Simulation summary

| crystal | symmetry | system | lab value | method | remark | result |
|---|---|---|---|---|---|---|
| lanthanum palladium gold germanide (La<sub>2</sub>PdAu<sub>3</sub>Ge<sub>4</sub>) | P4mm, No. 99 | - | - | DFT-r2SCAN | - | states at the Fermi level 0.39 per eV per atom |
| lithiowodginite (LiTa<sub>3</sub>O<sub>8</sub>) | - | Ti replacing Ta, 8f site at (0.24, 0.09, 0.75), most favorable growth conditions for the defect | - | r2SCAN with HSE06 band edges | - | formation energy with Fermi level at valence band top (charge +3) -0.89 eV; formation energy with Fermi level at valence band top (charge +2) -0.13 eV; formation energy with Fermi level at valence band top (charge +1) 0.63 eV; formation energy with Fermi level at valence band top (charge 0) 1.94 eV; formation energy with Fermi level at valence band top (charge -1) 2.94 eV; formation energy with Fermi level at valence band top (charge -2) 7.67 eV |
| r-BN | R3m | - | BN (P63/mmc): thermal conductivity = 390 W/(m K) (polycrystal, in the basal plane, 295 K, steady state); BN (cubic, F-43m): thermal conductivity = 6 W/(cm K) (300 K) | r2SCAN+rVV10 | - | lowest optical phonon at the zone centre (negative if imaginary) 761.8 cm⁻¹; mean lattice thermal conductivity at 300 K 265.3 W/(m K); lattice thermal conductivity across the c axis at 300 K 392.9 W/(m K); mean lattice thermal conductivity at 300 K with a single isotope of each element 328.2 W/(m K) |
| Ti<sub>3</sub>B<sub>3</sub>N | Cmcm, No. 63 | - | - | DFT-r2SCAN | - | interband ε2 (0.5 eV) 70; interband ε2 (0.75 eV) 54; interband ε2 (1 eV) 35; interband ε2 (1.25 eV) 25; interband ε2 (1.5 eV) 21; interband ε2 (2 eV) 22 |
| 2H-tungsten diselenide | - | Cl replacing Se adjacent to a missing W atom | - | DFT-HSE06 | shallow levels aren't counted | highest stable charge 0 e; lowest stable charge -2 e |
| Ba<sub>4</sub>Si<sub>3</sub>O<sub>10</sub> | I4/mmm, No. 139 | - | - | DFT-PBEsol | without LO-TO splitting | highest zone-center phonon 707 cm⁻¹ |
| Cs4Y3ScTe8 | R-3m | - | - | r2SCAN+rVV10 | - | formation energy -1.62 eV per atom |
| sodium nickel rhodium selenide (Na<sub>2</sub>NiRh<sub>2</sub>Se<sub>6</sub>) | C2/m, No. 12 | - | - | DFT-r2SCAN | - | electron effective mass 0.67 electron masses |
| Ca-Ag-Ga compound Ca<sub>6</sub>AgGa | I4/mmm, No. 139 | - | - | DFT-r2SCAN | - | mean Bader basin volume (Ca) 28.9 Å³; mean Bader basin volume (Ag) 46.4 Å³; mean Bader basin volume (Ga) 48.7 Å³ |
| ErBi<sub>2</sub>O<sub>4</sub>Br | P4/mmm, No. 123 | - | - | DFT-r2SCAN | - | nearest neighbours (Bi–O) 2.23 Å; nearest neighbours (Er–O) 2.36 Å; nearest neighbours (Bi–Br) 3.48 Å |
| Cu<sub>2</sub>CdSiTe<sub>4</sub> (110)/arsenic telluride (201) heterojunction | - | - | - | r2SCAN+rVV10 with HSE06 band edges | - | valence offset (film less substrate) 0.04 eV; conduction offset (film less substrate) 0.51 eV |
| Ba2SiAl | R3m | - | - | PET-OMAD-S (machine-learned potential) | - | volume 35.5 Å³ per atom |
| MgV<sub>2</sub>O<sub>6</sub> (magnesium metavanadate) | P-31m, No. 162 | - | - | G0W0+BSE | - | binding energy of the lowest direct exciton 0.582 eV; energy of the lowest bright exciton 2.402 eV |
| Zr-Nb-Ga compound Zr<sub>2</sub>Nb<sub>3</sub>Ga<sub>4</sub> | P2<sub>1</sub>/c, No. 14 | - | - | DFT-r2SCAN | - | elastic constant (C44) 81.3 GPa; elastic constant (C55) 80.9 GPa; elastic constant (C66) 97.7 GPa; elastic constant (C15) 4.6 GPa; elastic constant (C25) -2.8 GPa; elastic constant (C35) -7.5 GPa |
| Zr-Ta-Mn compound ZrTaMn<sub>2</sub> | P4/mmm, No. 123 | - | - | DFT-r2SCAN | - | site moments (Zr) -0.16 μB; site moments (Ta) -0.20 μB; site moments (Mn) 0.56 μB |
| yttrium manganese indium selenide (YMnInSe<sub>3</sub>) | P2<sub>1</sub>/m, No. 11 | - | - | r2SCAN+rVV10 shifted to the HSE06 gap | - | calculated onset above band gap 0.61 eV; onset of direct absorption at 10 per μm 2.78 eV; direct absorption at 589 nm 0.00 per μm; efficiency of an ideal solar cell 0.5 μm thick by direct absorption 11.4 % |
| Sr4CaO5 | I4/m | - | - | PBE0 | - | calculated band gap 5.62 eV |
| palladium ditelluride (0001)/triclinic HZO (101) [baddeleyite (-101)] | - | - | - | r2SCAN+rVV10 with HSE06 band edges | this method failed a lab check: a barrier's change between two metals on one substrate | electron barrier 2.60 eV; hole barrier 2.77 eV |
| cesium barium iron chloride (CsBaFe<sub>2</sub>Cl<sub>8</sub>) | C2/m, No. 12 | - | - | DFT-HSE06 | - | calculated gap of one spin 5.89 eV |
| La4C2Br5 | Immm | - | - | r2SCAN+rVV10 | - | bulk modulus 37 GPa |
| Ni-Cu compound NiCu<sub>3</sub> | C2/m, No. 12 | - | - | DFT-r2SCAN | - | nearest neighbours (Cu–Cu) 2.49 Å; nearest neighbours (Ni–Cu) 2.49 Å |
| Fe-Ni compound Fe<sub>7</sub>Ni | R-3m, No. 166 | - | - | EAM (force field) | - | shear modulus (Hill average) 72.88 GPa; Young's modulus (Hill average) 190.5 GPa; elastic constant C11 291.3 GPa; elastic constant C12 114.5 GPa; elastic constant C13 88.07 GPa; elastic constant C33 317.4 GPa |
| Rb<sub>2</sub>MoI<sub>4</sub>Br<sub>2</sub> | I4/mmm, No. 139 | - | - | DFT (LDA) | - | volume 33.7 Å³ per atom |
| tantalum tungsten germanide (Ta<sub>2</sub>WGe<sub>6</sub>) | C222, No. 21 | - | - | DFT-r2SCAN | - | interband ε2 (0.5 eV) 49; interband ε2 (0.75 eV) 46; interband ε2 (1 eV) 34; interband ε2 (1.25 eV) 20; interband ε2 (1.5 eV) 18; interband ε2 (2 eV) 32 |
| palladium sulfide (101) on a boron phosphide (110) substrate | - | - | - | r2SCAN+rVV10 | - | work of separation 1.60 J/m²; shortest distance across 1.91 Å; interface dipole 0.09 eV |
| strontium aluminum germanide (Sr<sub>3</sub>AlGe<sub>3</sub>) | C2/m, No. 12 | - | - | DFT-r2SCAN | - | states at the Fermi level per eV per atom of its element (Sr 4d) 0.26; states at the Fermi level per eV per atom of its element (Al 3p) 0.13; states at the Fermi level per eV per atom of its element (Ge 4s) 0.022; states at the Fermi level per eV per atom of its element (Ge 4p) 0.13 |
| manganese platinum iridium oxide (MnPtIrO<sub>6</sub>) | P-31c, No. 163 | - | - | r2SCAN+U | - | shear modulus 57.0 GPa; Young's modulus 145 GPa; Poisson ratio 0.27; density 8.99 g/cm³; hydrostatic bulk modulus 97.0 GPa; universal anisotropy index 1.4 |
| Zr-Pt-Ni-Zn compound Zr<sub>3</sub>PtNi<sub>2</sub>Zn<sub>3</sub> | P-62m, No. 189 | (10-10) surface plane, 18.0 Å thin film | - | DFT-HSE06 | - | density of states within about 0.2 eV of the Fermi level 0.564 states/eV per atom |
| sodium cerium indium sulfide (NaCeIn<sub>4</sub>S<sub>8</sub>) | R3m, No. 160 | - | - | DFT-HSE06 | - | calculated least direct gap 0.74 eV |
| barium strontium zirconium selenide (BaSr<sub>3</sub>Zr<sub>4</sub>Se<sub>12</sub>) | Pm, No. 6 | - | - | r2SCAN+SOC | - | valence spin splitting 0.00 meV; conduction spin splitting 0.00 meV |
| Ga4Fe4N | I4/mmm | - | - | DFT-PBEsol | - | formation energy 0.12 eV per atom |
| rubidium cadmium bromide (Rb<sub>2</sub>CdBr<sub>4</sub>) | I4/mmm, No. 139 | - | - | DFT-HSE06 | - | elastic constant C33 30.59 GPa; elastic constant C44 4.49 GPa; Poisson's ratio (Hill average) 0.320; longitudinal speed of sound in a polycrystal 2.569 km/s; transverse speed of sound in a polycrystal 1.322 km/s; elastic Debye temperature 131.4 K |